Calculated properties

CsRbPbS2 (space group C2/m, #12); r²SCAN+rVV10; energy above hull: 79 meV/atom; cohesive energy: 3.17 eV/atom; density: 3.96 g/cm³; formation energy with spin-orbit coupling: -0.973 eV/atom
β-zinc diphosphide (space group P21/c, #14), substitutional N impurity at the P site (N_P), Wyckoff position 4e (0.08, 0.74, 0.89), at the chemical potential limit most favorable to the defect; r²SCAN with HSE06 band edges; formation energy with Fermi level at valence band top (charge +2): 2.13 eV; formation energy with Fermi level at valence band top (charge +1): 1.42 eV; formation energy with Fermi level at valence band top (charge 0): 1.33 eV; formation energy with Fermi level at valence band top (charge -1): 3.28 eV; formation energy with Fermi level at valence band top (charge -2): 4.79 eV
ZrNi2Be3 (space group P6/mmm, #191); r²SCAN+rVV10, for the best-conducting or the mean polarisation (remark: above a zero of ε1 at 4.23 eV that is too damped to count); energy of the lowest plasmon for the best-conducting or the mean polarisation: 18.37 eV
VNi4Al5 (space group P4/mmm, #123); r2SCAN; field gradient Vzz (V): 1.18 ×10²¹ V/m²; field gradient's asymmetry (V): 0.00; quadrupole coupling size (V): 1.48 MHz; highest NQR line (V): 0.318 MHz
HgCd2S3 (space group Cmc21, #36), Hg-site vacancy (V_Hg); r²SCAN+rVV10 with HSE06 band edges (remark: further charges may be stable); transition level above valence band (+2/0): 0.55 eV; transition level below conduction band (+2/0): 1.07 eV; transition level above valence band (-1/-2): 0.78 eV; transition level below conduction band (-1/-2): 0.84 eV
BaSrFe4O8 (space group P-31m, #162); HSE06; calculated band gap: 4.74 eV
TlAc(BO3)2 (space group C2/c, #15); r2SCAN; energy above hull: 58 meV/atom; cohesive energy: 5.98 eV/atom; density: 6.97 g/cm³; formation energy with spin-orbit coupling: -2.466 eV/atom
molybdenum ditelluride (space group Cmce, #64); r²SCAN+rVV10; energy above hull: 12 meV/atom; cohesive energy: 3.96 eV/atom; density: 7.39 g/cm³; formation energy with spin-orbit coupling: -0.286 eV/atom; vs measured: MoTe2 (P21/m): formation enthalpy = -84 kJ/mol, or -0.2902 eV/atom (powder, 298.15 K, quoted from O'Hare and Hope); MoTe2 (P63/mmc): cohesive energy = 4.05 eV per atom (heats of formation); MoTe2 (hexagonal, P63/mmc): density = 7.7 g/cm³ (298 K)
amorphous Bi2O3-doped SiO2 (24.2 mol% Bi2O3); r²SCAN+rVV10 (remark: a learned potential made the glass; this method failed its lab check; its conductivities tend to be low); Allen-Feldman thermal conductivity (600 K): 0.574 W/(m K)
SrGa2Se2S2 (space group Cccm, #66); r²SCAN+rVV10; distance to the next valence band: 0.09 eV
C15H15N3S (space group P-1, #2); r²SCAN+rVV10; field gradient Vzz (S): 21.1 ×10²¹ V/m²; field gradient's asymmetry (S): 0.68; quadrupole coupling size (S): 35.4 MHz; highest NQR line (S): 19.0 MHz
V6Ga2C (space group I4/mmm, #139); r2SCAN; log moment slope with log volume: 5.90; hydrostatic bulk modulus: 183 GPa